tetragonal Zr2TiC3 (zirconium titanium carbide) (I4/mmm); GGA-PBEsol; density of states within about 0.2 eV of the Fermi level 0.140 states/eV per atom; shear modulus (Hill average) 170.5 GPa; Young's modulus (Hill average) 413.1 GPa; elastic constant C11 464.0 GPa; elastic constant C12 143.0 GPa; elastic constant C13 106.5 GPa
monoclinic Ca2NiTcO6 (calcium nickel technetium oxide) (P21/c), double counting: following, kelvin: 600; PBEsol+DMFT at 600 K, paramagnetic; gap of the paramagnet by DMFT 0.0 eV; paramagnet's largest lasting local moment along one axis by DMFT 1.8 μB; largest instantaneous local moment along one axis by DMFT 1.86 μB
rhombohedral Al2SrB2O7 (R32), on the lattice of BaAl2B2O7; r²SCAN (remark: doubtful); hole mass (harmonic mean over directions) 4.830 m_e
rhombohedral Na8ZrO6 (sodium zirconium oxide) (R-3); r²SCAN; formation energy -1.89 eV/atom
aluminium monosulfide, germanium incorporated on the aluminum sublattice in a sheet, 1 in 18; HSE (remark: doubtful); ionization energy 3.98 eV
CuAu-ordered AlGaAs2 (P-4m2), +0.8% uniaxial strain along [001]; PBEsol on HSE06 bands+SOC; electron mobility at 300 K (mean over directions) 1379 cm²/(V s); electron mobility at 300 K (along the stress) 1508 cm²/(V s); electron mobility at 300 K (across the stress, on average) 1315 cm²/(V s); hole mobility at 300 K (mean over directions) 254.6 cm²/(V s); hole mobility at 300 K (along the stress) 229.9 cm²/(V s); hole mobility at 300 K (across the stress, on average) 267.0 cm²/(V s)
orthorhombic Ta2NbI7 (tantalum niobium iodide) (Immm), no spin; r²SCAN+rVV10; density 6.38 g/cm³; cohesive energy 3.91 eV/atom
perovskite NiLaO3 (R-3c), double counting: following, kelvin: 600; PBEsol+DMFT at 600 K, paramagnetic; paramagnet's gap by DMFT 0.8 eV; paramagnet's largest lasting local moment along one axis by DMFT 1.6 μB; largest instantaneous local moment along one axis by DMFT 1.72 μB; vs observed: NiLaO3 (R-3c): band gap 0 eV (a metal, no gap)
TlCl (P63/mmc); r²SCAN; formation energy -1.16 eV/atom; vs observed: TlCl (Pm-3m): formation enthalpy -49.37 kcal/mol (298 K)
B1 zirconium mononitride; vdW-DF; density of states within about 0.4 eV of the Fermi level 0.345 states/eV per atom
Sc2CF2 (P63mc); r²SCAN+rVV10; volume 12.6 Å³/atom
orthorhombic Cs3FeO4 (cesium iron oxide) (P212121); r²SCAN+U; calculated band gap 0.91 eV
tetragonal ScCrO4 (scandium chromium oxide) (I41/amd); r²SCAN; net magnetic moment 0.17 μB/atom
monoclinic NaCuFe2O4 (sodium copper iron oxide) (C2); r²SCAN; calculated band gap 1.76 eV
hexagonal ScVB4 (scandium vanadium boride) (P6/mmm); r²SCAN; volume 8.8 Å³/atom
wurtzite ZnO (P63mc), +1.5% uniaxial strain along [0001]; MACE-MPA-0 (machine-learned potential) (remark: without LO-TO splitting); highest zone-center phonon frequency 501 cm-1; vs observed: unstrained ZnO (P63mc): highest zone-centre phonon 551.7 cm⁻¹ (single crystal, 10 K, inelastic neutron scattering)